Task: estimate the r²SCAN result for orthorhombic PbBaSi2O6 [Cmcm, no. 63].
Answer: ⟨V_Bader⟩(Ba) 24.7 Å³, ⟨V_Bader⟩(Pb) 27.3 Å³, ⟨V_Bader⟩(Si) 2.8 Å³ and ⟨V_Bader⟩(O) 16.5 Å³

Task: estimate the SevenNet-0 (machine-learned potential) result for Zr2N2O [C2/m].
Answer: cell volume per atom 13 Å^3/atom

Task: estimate the optB86b-vdW result for double perovskite tricalcium tungstate.
Answer: cell volume per atom 13 Å^3/atom
In the lab, it shows a volume of 12.91 Å³/atom (diffraction).

Task: estimate the r²SCAN result for tetragonal In3Rh [P42/mnm, no. 136].
Answer: rate of change of the top mode's frequency with pressure 4.4 cm-1/GPa, Gruneisen parameter of the highest phonon mode 1.65, minimum Grüneisen coefficient of vibrational modes with wavenumbers of at least 50 cm-1 0.2 and K0 87 GPa

Q: What does r2SCAN+rVV10 give for orthorhombic AlAsS4 [I222, no. 23]?
A: The elastic stiffness constant C11 is 126 GPa, the elastic stiffness constant C12 is 0.2 GPa, the elastic stiffness constant C13 is 7.3 GPa, the elastic stiffness constant C22 is 12.6 GPa, the elastic stiffness constant C23 is 10.8 GPa and the elastic stiffness constant C33 is 14.4 GPa.

Q: What does r2SCAN+rVV10 give for trigonal Pt2PdBa6 [P-31m, no. 162]?
A: The D(EF) with spin-orbit interaction is 0.47 per eV per atom.

Q: What does HSE06+D3 give for triclinic C5H9NO6S [P-1, no. 2]?
A: The distance from H to its farthest first-shell neighbor is 1.339 Å.

Task: estimate the HSE result for Ru incorporated on the Si site in amorphous SiNO (atomic ratio Si:N:O = 40:40:20) (remark: this method missed its lab check in oxides; a learned potential made the glass).
Answer: σ[ε_vert(+2→+1) − E_VBM] over sites 0.10 eV, σ[ε_vert(+1→0) − E_VBM] over sites 0.50 eV, σ[ε_vert(0→+1) − E_VBM] over sites 0.13 eV, σ[ε_vert(0→-1) − E_VBM] over sites 0.64 eV, σ[ε_vert(-1→0) − E_VBM] over sites 0.46 eV and σ[ε_vert(-1→-2) − E_VBM] over sites 0.43 eV

Q: What does rVV10 give for rhombohedral RhCu2I6 [R-3, no. 148]?
A: The density is 6.092 g/cm^3, the average nearest-neighbor distance ⟨dNN⟩ is 2.749 Å, the lattice parameter a is 7.017 Å, the unit-cell edge length c is 19.01 Å and the average distance from the I site to its 2 nearest neighbors is 2.778 Å.

Q: What does HSE give for orthorhombic HgCa2SrF8 [Pmmm, no. 47]?
A: The calculated bandgap energy is 5.3 eV.

Task: estimate the r2SCAN+rVV10 result for the α-In2Se3 monolayer (octahedral In down)/Os (0001) interface (remark: the sheet didn't stay whole).
Answer: rigid work of separation 2.359 J/m², interlayer distance 2.207 Å, contact work function 5.511 eV and change in vacuum level upon adsorption of the 2D material -1.270 eV

Q: What does r²SCAN give for tetragonal Rh2Mg3 [P4/mbm, no. 127]?
A: The unscreened free-carrier plasma energy ħω_p is 2.73 eV, the smallest principal Drude plasma energy ħω_p is 1.95 eV, the lowest plasmon energy is 13.02 eV, the Q_LSP (−ε′/ε″) at 633 nm is 0.19, the solar absorptance of an opaque sample is 42 % and the T_lum (film thickness 10 nm) is 32 %.

Task: estimate the HSE06 + SOC result for rhombohedral Sb4S3 [R-3m, no. 166].
Answer: intrinsic a-axis conductivity normalised by the relaxation time τ at 300 K 42 ×10¹⁸ per Ω m s, intrinsic a-axis conductivity normalised by the relaxation time τ at 600 K 40 ×10¹⁸ per Ω m s and intrinsic a-axis conductivity normalised by the relaxation time τ at 900 K 38 ×10¹⁸ per Ω m s

Task: estimate the r2SCAN + SOC result for hole carriers in triclinic FeP3 [P-1, no. 2] (remark: The undoped crystal's own electrons and holes change the coefficient by 10 μV/K or more up to 10¹⁸ per cm³ at 600 K and up to 10¹⁹ at 900 K, and the second set's often at heavier doping and lower temperature too. Those values, of which some even have their sign reversed, hang on the gap, and on giving electrons and holes the same relaxation time. r2SCAN usually makes a gap too narrow).
Answer: absolute Seebeck coefficient S(T = 300 K) at doping level N = 1e+18 cm⁻³ 642 μV K⁻¹, absolute Seebeck coefficient S(T = 300 K) at doping level N = 1e+19 cm⁻³ 445 μV K⁻¹, absolute Seebeck coefficient S(T = 300 K) at doping level N = 1e+20 cm⁻³ 252 μV K⁻¹ and absolute Seebeck coefficient S(T = 300 K) at doping level N = 1e+21 cm⁻³ 88 μV K⁻¹

Q: What does rev-vdW-DF2 give for Hf2ZrSe4Te2 [Cm]?
A: The cell volume per atom is 27 Å^3/atom.

Q: What does r²SCAN give for monoclinic tin dioxide [C2/m, no. 12]?
A: The mean first-shell distance at the Sn site is 2.059 Å.